Computed values

At the r2SCAN+rVV10 level, monoclinic La₄GeSbSe₂ in #10 shows an energy above hull of 28 meV/atom, a cohesive energy of 5.44 eV/atom, a states at Fermi level of 0.29 per eV per atom, an unenhanced Sommerfeld coefficient of 5.44 mJ/(mol K²), a density of 6.15 g/cm³ and a formation energy with spin-orbit coupling of -1.799 eV/atom.
According to r²SCAN, Ta₄AlC₃ MAX phase has an energy above hull of 76 meV/atom, a cohesive energy of 7.87 eV/atom, a states at Fermi level of 0.24 per eV per atom, an unenhanced Sommerfeld coefficient of 4.48 mJ/(mol K²), a density of 12.85 g/cm³ and a formation energy with spin-orbit coupling of -0.585 eV/atom. Experimentally, it has a density of 13.2 g/cm³ (β, 413 MAX phase).
According to r²SCAN, monoclinic EuTi(PO₄)₂ in #5 has an energy above hull of 6 meV/atom, a cohesive energy of 5.97 eV/atom, a states at Fermi level of 0.35 per eV per atom, an unenhanced Sommerfeld coefficient of 9.8 mJ/(mol K²) and a density of 4.27 g/cm³.
According to PBEsol+DMFT, monoclinic NbPt₂Se₃Te₃ in #8 has an electronic heat capacity coefficient γ of 13.968 mJ/(mol K²).
At the r²SCAN level, Zr2Co4Ga3 in Cmce shows an energy above hull of 109 meV/atom, a cohesive energy of 4.63 eV/atom, a states at Fermi level of 0.62 per eV per atom, an unenhanced Sommerfeld coefficient of 13.23 mJ/(mol K²) and a density of 8.13 g/cm³.
At the PBEsol+DMFT level, trigonal CaMgPd₂Si₂ in #164 (uniaxially strained by -0.5% along [112̄0]) shows an electronic heat capacity coefficient γ of 5.832 mJ/(mol K²).
According to r2SCAN+rVV10, harmonic, monoclinic Ba₂SnS₄ in #14 has a ratio of the lowest phonon gap's upper edge to its lower (1 if there is no gap) by r2SCAN of 1.04, a zero-point energy by r2SCAN of 30.5 meV per atom and a vibrational entropy at 298 K by r2SCAN of 260.4 J/(mol K).
At the r²SCAN level, ScHfPt6 in P4/mmm shows an energy above hull of 0.0 meV/atom, a cohesive energy of 6.71 eV/atom, a states at Fermi level of 0.43 per eV per atom, an unenhanced Sommerfeld coefficient of 8.16 mJ/(mol K²), a density of 18.19 g/cm³ and a formation energy with spin-orbit coupling of -1.122 eV/atom.
At the a learned potential, harmonic, at constant volume, without any electrons' part, on a structure that the potential relaxed and DFT didn't level, L12 Pt3Pb in Pm-3m shows a harmonic heat capacity at 298 K by a learned potential of 97.6 J/(mol K).
At the r2SCAN+U level, rhombohedral NiCr₂TiO₆ in #146 shows an isochoric heat capacity (50 K) of 10 J/(mol K), an isochoric heat capacity (100 K) of 52 J/(mol K), an isochoric heat capacity (200 K) of 135 J/(mol K), an isochoric heat capacity (298 K) of 182 J/(mol K), an isochoric heat capacity (600 K) of 229 J/(mol K) and an isochoric heat capacity (1000 K) of 242 J/(mol K).
According to PBEsol+DMFT, tetragonal Ti₃TaCo₄ in #123 has an electronic heat capacity coefficient γ of 27.872 mJ/(mol K²).
According to r²SCAN, Pd3PtB in Imma has an energy above hull of 0.0 meV/atom, a cohesive energy of 5.07 eV/atom, a states at Fermi level of 0.33 per eV per atom, an unenhanced Sommerfeld coefficient of 3.85 mJ/(mol K²), a density of 12.67 g/cm³ and a formation energy with spin-orbit coupling of -0.229 eV/atom.
At the r²SCAN level, non-crystalline Hf-Cu (40 at.% Cu, balance Hf) (remark: a learned potential made the glass) shows a vibrational entropy at 300 K of 4.96 k_B per atom and a zero-point energy of 23.3 meV/atom.
According to r²SCAN, Ca2PdAuAl4 in Amm2 has an energy above hull of 23 meV/atom, a cohesive energy of 3.92 eV/atom, a states at Fermi level of 0.36 per eV per atom, an unenhanced Sommerfeld coefficient of 6.88 mJ/(mol K²), a density of 5.08 g/cm³ and a formation energy with spin-orbit coupling of -0.674 eV/atom.
According to PBEsol, BIBO (BiB₃O₆) has a lowest optical phonon at the zone centre (negative if imaginary) of 125.7 cm⁻¹, a mean linear thermal expansion coefficient at 300 K of 15.41 10⁻⁶/K, a mean Grüneisen parameter at 300 K of 0.453, a heat capacity at constant pressure at 300 K of 145.0 J/(mol K) and an entropy at 298.15 K of 156.3 J/(mol K). Measurements on it find a linear thermal expansion coefficient of 50.4 10⁻⁶/K (along b, 298.15 to 572.65 K, principal coefficient α2) and a heat capacity of 169 J/(mol K) (323 K).
At the PET-OMAD-S (machine-learned potential) level, B2 ZrRu in Pm-3m shows a mean linear thermal expansion coefficient at 300 K of 6.669 10⁻⁶/K, a mean Grüneisen parameter at 300 K of 1.587, a heat capacity at constant pressure at 300 K of 47.46 J/(mol K) and an entropy at 298.15 K of 62.60 J/(mol K).
At the PBEsol+DMFT level, tetragonal YTiInAl in #99 (remark: not the ground state) shows an electronic heat capacity coefficient γ of 20.716 mJ/(mol K²).
According to r²SCAN, BaCu2V2O8 in I-42d has an isochoric heat capacity (50 K) of 47 J/(mol K), an isochoric heat capacity (100 K) of 116 J/(mol K), an isochoric heat capacity (200 K) of 200 J/(mol K), an isochoric heat capacity (298 K) of 246 J/(mol K), an isochoric heat capacity (600 K) of 298 J/(mol K) and an isochoric heat capacity (1000 K) of 313 J/(mol K).
At the r²SCAN level, cubic Pd₂PtSn in #216 shows an energy above hull of 63 meV/atom, a cohesive energy of 4.70 eV/atom, a states at Fermi level of 0.41 per eV per atom, an unenhanced Sommerfeld coefficient of 3.84 mJ/(mol K²), a density of 13.49 g/cm³ and a formation energy with spin-orbit coupling of -0.396 eV/atom.
According to r²SCAN, tetragonal LaPd₃B in #99 has an energy above hull of 48 meV/atom, a cohesive energy of 5.17 eV/atom, a states at Fermi level of 0.19 per eV per atom, an unenhanced Sommerfeld coefficient of 2.30 mJ/(mol K²) and a density of 9.37 g/cm³.
According to r2SCAN+rVV10, hexagonal Te₂Se in #186 has an isochoric heat capacity (50 K) of 41.7 J/(mol K), an isochoric heat capacity (100 K) of 62.7 J/(mol K), an isochoric heat capacity (200 K) of 71.4 J/(mol K), an isochoric heat capacity (298 K) of 73.2 J/(mol K), an isochoric heat capacity (600 K) of 74.4 J/(mol K) and an isochoric heat capacity (1000 K) of 74.7 J/(mol K).
At the r²SCAN level, rhombohedral CaMg₂Cu₂Sn₂ in #166 shows an energy above hull of 58 meV/atom, a cohesive energy of 3.14 eV/atom, a states at Fermi level of 0.21 per eV per atom, an unenhanced Sommerfeld coefficient of 3.43 mJ/(mol K²), a density of 5.04 g/cm³ and a formation energy with spin-orbit coupling of -0.308 eV/atom.
According to r²SCAN, tetragonal Y₂Pd₃GaSn₄ in #115 has an energy above hull of 80 meV/atom, a cohesive energy of 4.29 eV/atom, a states at Fermi level of 0.23 per eV per atom, an unenhanced Sommerfeld coefficient of 5.5 mJ/(mol K²), a density of 8.01 g/cm³ and a formation energy with spin-orbit coupling of -0.650 eV/atom.
At the r²SCAN level, Cu₂Al₃ with 2/8 substitution of Cu atoms by Ni shows a volume change on forming from the elements of 1.55 %, a heat of formation of -0.330 eV/atom and an energy above competing phases of -0.021 eV/atom.